DFT-r2SCAN gives V1 Zn2 (space group I4/mmm, No. 139) a heat of formation of -0.1 eV per atom.

DFT-r2SCAN predicts that Sn2AsI (space group R-3m) (on the lattice of Pb2AsI) has a wavenumber of the lowest-lying optical phonon at the Brillouin zone centre (negative if imaginary) of -38.71 cm⁻¹.

r²SCAN+rVV10 gives C6H8CdN6O6 (space group P21/c) a volume of 10 A^3/atom. Measurements on it find a volume of 10.56 Å³/atom (298 K, diffraction).

PET-MAD-S 1.6 (machine-learned potential) gives the Ge1 In2 La3(10-10) surface (space group P-3m1, No. 164) (4.7 Å film) a γ_surf of 0.9 J/m^2.

DFT-r2SCAN gives Sc5Co4Au (space group P4/mmm) an electron occupation of the 3d subshell per scandium atom of 2.0, an E_F-referenced center of mass of the occupied Sc 3d partial DOS of -1.71 eV, an electron occupation of the 3d subshell per cobalt atom of 7.9, an E_F-referenced center of mass of the occupied Co 3d partial DOS of -1.70 eV, an electron occupation of the 5d subshell per gold atom of 9.6 and an E_F-referenced center of mass of the occupied Au 5d partial DOS of -5.21 eV.

DFT-r2SCAN gives Ga1 Li1 Pd1 Pt1 (space group I-4m2, No. 119) a plasma frequency ω_p of 7.00 eV, an rms electron group velocity at E_F of 11.5 ×10⁵ m/s, a ρ_0 × λ of 11.8 ×10⁻¹⁶ Ω m², a ħω_p,min of 5.93 eV, a maximum plasma energy ħω_p of 8.75 eV and a ρ_0λ along the best axis of 7.29 ×10⁻¹⁶ Ω m².

HSE06+SOC gives Ge1 S1 (space group P4/nmm, No. 129) an intrinsic Seebeck coefficient along the a axis at 600 K of 240 uV/K, an intrinsic Seebeck coefficient along the a axis at 900 K of 207 uV/K, an undoped thermopower at 600 K with ∇T along c of -327 uV/K and an undoped thermopower at 900 K with ∇T along c of -342 uV/K.

DFT-r2SCAN gives Co5 Pd8 S14 (space group C222, No. 21) a density ρ of 5.29 g/cm^3, an E_coh of 4.05 eV per atom and an electronic density of states at the Fermi level N(E_F) of 0.275 per eV per atom.

DFT-r2SCAN gives Co1 Ga2 La1 Rh1 (space group P2_1/m, No. 11) a shear elastic modulus of 40.1 GPa, an E of 106 GPa, a transverse contraction ratio of 0.32, a density ρ of 8.11 g/cm^3, a bulk modulus of 95.2 GPa and an elastic anisotropy (universal index) of 0.29.

DFT-r2SCAN gives La2 Sn1 Zn5 (space group Cmcm, No. 63) a plasma frequency ω_p of 2.75 eV, an rms electron group velocity at E_F of 3.52 ×10⁵ m/s, a ρ_0 × λ of 27.3 ×10⁻¹⁶ Ω m², a ħω_p,min of 1.96 eV, a maximum plasma energy ħω_p of 3.45 eV and a ρ_0λ along the best axis of 18.1 ×10⁻¹⁶ Ω m².

DFT-r2SCAN gives B1 La2 Mn1 Pt6 (space group R-3m, No. 166) a heat of formation of -0.9 eV per atom.

PET-MAD-S 1.6 (machine-learned potential) gives SrAuAl2Ge (space group I4mm) (at 1.5 GPa) a volume of 21 A^3/atom.

DFT-r2SCAN predicts that Be4 Hg2 Se1 Te5 (space group P3m1, No. 156) has a volume of 26 A^3/atom.

DFT-r2SCAN gives SrPd2P2 (space group I4/mmm) a volume of 18 A^3/atom. When it is measured, the volume is 17.48 Å³/atom (diffraction).

DFT-r2SCAN gives Mg3Ag3Zn2 (space group Immm) an ε″ (interband, 0.5 eV) of 56, an ε″ (interband, 0.75 eV) of 21, an ε″ (interband, 1 eV) of 21, an ε″ (interband, 1.25 eV) of 17, an ε″ (interband, 1.5 eV) of 22 and an ε″ (interband, 2 eV) of 19.

DFT-r2SCAN gives Sm3CuSiS7 (space group P63) (at 600 K) a size of cubic forces relative to harmonic forces in per cent for classical thermal motion of 24, a percent of heat-carrying phonon scattering due to four-phonon processes of 9 and a Wigner coherence term as a percentage of total κ_L of 17.

DFT-r2SCAN gives the H6 K1 Ni2 Sr1(211) surface (space group Fm-3m, No. 225) an electron work function of 2.6 eV.

RPBE predicts that the Nb5 Sb2 Te2(10-1) surface (space group C2/m, No. 12) has a ΔE_ads of undissociated N2 at the RPBE level of -0.45 eV.

r²SCAN+rVV10 predicts that Ge1 Te5 Tl2 (space group P4/mbm, No. 127) has a principal EFG component V_zz at the Ge site of 3.00 ×10²¹ V/m², a quadrupole asymmetry parameter for germanium of 0.01, a size of the Ge NMR quadrupolar coupling C_Q of 14.2 MHz and a highest nuclear quadrupole resonance frequency of germanium of 2.37 MHz.

DFT-HSE06 gives a vacancy–O defect pair (V_Mo–O_S) in 2H-MoS2 a pairing energy for O_S^{0} + V_Mo^{0} ⇌ (O_S-V_Mo)^{0} (energy released on pairing) of 0.49 eV, a pairing energy for O_S^{0} + V_Mo^{-} ⇌ (O_S-V_Mo)^{-} (energy released on pairing) of 0.49 eV and a pairing energy for O_S^{0} + V_Mo^{2-} ⇌ (O_S-V_Mo)^{2-} (energy released on pairing) of 0.54 eV.

r²SCAN+rVV10 predicts that C10H10N2O2S (space group Cc, No. 9) has a nearest-neighbour H–N distance of 1.04 angstrom, a nearest-neighbour C–H distance of 1.08 angstrom, a nearest-neighbour C–O distance of 1.21 angstrom, a nearest-neighbour C–N distance of 1.32 angstrom and a nearest-neighbour C–S distance of 1.74 angstrom.

DFT-r2SCAN predicts that N1 O2 Sc3 (space group Immm, No. 71) has a product of resistivity and electron mean free path along the least favourable axis of 12.6 ×10⁻¹⁶ Ω m².

DFT-r2SCAN predicts that Rb2SiSeS2 (space group C2/m) has a r2SCAN band gap without spin-orbit coupling of 2.92 eV.

DFT-PBEsol predicts that K2RhO2F (space group P-3m1) (remark: doubtful) has an electron effective mass m* of 4.41 m_0.